Calculated properties

crystal  space group  functional  remark  result  observed
sodium hydrogen selenate  #14  DFT-r2SCAN  -  high-frequency dielectric constant ε∞ 2.39; vibrational part of the static dielectric constant 2.41; refractive index 1.55; linear birefringence 0.039; sub-bandgap reflectance 0.046; electronic polarizability 6.85 Å³ per formula unit  -
SrBi3CuS6  #26  DFT-r2SCAN  -  high-frequency dielectric constant ε∞ 10.4; vibrational part of the static dielectric constant 65.9; refractive index 3.22; linear birefringence 0.466; sub-bandgap reflectance 0.277; electronic polarizability 47.7 Å³ per formula unit  -
double perovskite Ba2NiMoO6  #225  DFT-HSE06  -  high-frequency dielectric constant ε∞ 4.85; refractive index 2.20; linear birefringence 0.000; sub-bandgap reflectance 0.141; electronic polarizability 17.6 Å³ per formula unit  -
KLi3PbO4  #2  DFT-r2SCAN  -  high-frequency dielectric constant ε∞ 3.58; vibrational part of the static dielectric constant 6.13; refractive index 1.89; linear birefringence 0.080; sub-bandgap reflectance 0.095; electronic polarizability 12.2 Å³ per formula unit  -
GaC4N2H4Cl3  #15  DFT-HSE06  -  high-frequency dielectric constant ε∞ 2.84; refractive index 1.68; linear birefringence 0.117; sub-bandgap reflectance 0.065; electronic polarizability 17.7 Å³ per formula unit  -
InNbO4  Cmmm  DFT-HSE06  -  high-frequency dielectric constant ε∞ 4.66; refractive index 2.16; linear birefringence 0.334; sub-bandgap reflectance 0.135; electronic polarizability 9.73 Å³ per formula unit  -
sodium cyanate  #160  DFT-HSE06  -  high-frequency dielectric constant ε∞ 2.12; refractive index 1.46; linear birefringence 0.247; sub-bandgap reflectance 0.034; electronic polarizability 3.61 Å³ per formula unit  refractive index = 1.629 (powder, at 589 nm, along c, grain immersion)
Ga5P3Te2S  Pmm2  DFT-r2SCAN  -  high-frequency dielectric constant ε∞ 9.14; vibrational part of the static dielectric constant 2.77; refractive index 3.02; linear birefringence 0.060; sub-bandgap reflectance 0.253; electronic polarizability 45.3 Å³ per formula unit  -
SbOF3  P-1  DFT-HSE06  -  high-frequency dielectric constant ε∞ 2.24; refractive index 1.50; linear birefringence 0.099; sub-bandgap reflectance 0.039; electronic polarizability 5.33 Å³ per formula unit  -
InOF  Fddd  DFT-HSE06  -  high-frequency dielectric constant ε∞ 3.29; refractive index 1.81; linear birefringence 0.028; sub-bandgap reflectance 0.084; electronic polarizability 3.91 Å³ per formula unit  -
Ba3AgSbO6  R-3c  DFT-HSE06  -  high-frequency dielectric constant ε∞ 3.81; refractive index 1.95; linear birefringence 0.066; sub-bandgap reflectance 0.104; electronic polarizability 21.4 Å³ per formula unit  -
Ba3Ta2O8  #166  DFT-r2SCAN  has imaginary modes  high-frequency dielectric constant ε∞ 3.46; refractive index 1.86; linear birefringence 0.031; sub-bandgap reflectance 0.090; electronic polarizability 24.4 Å³ per formula unit; highest longitudinal-optic (LO) polar mode frequency 885 1/cm  -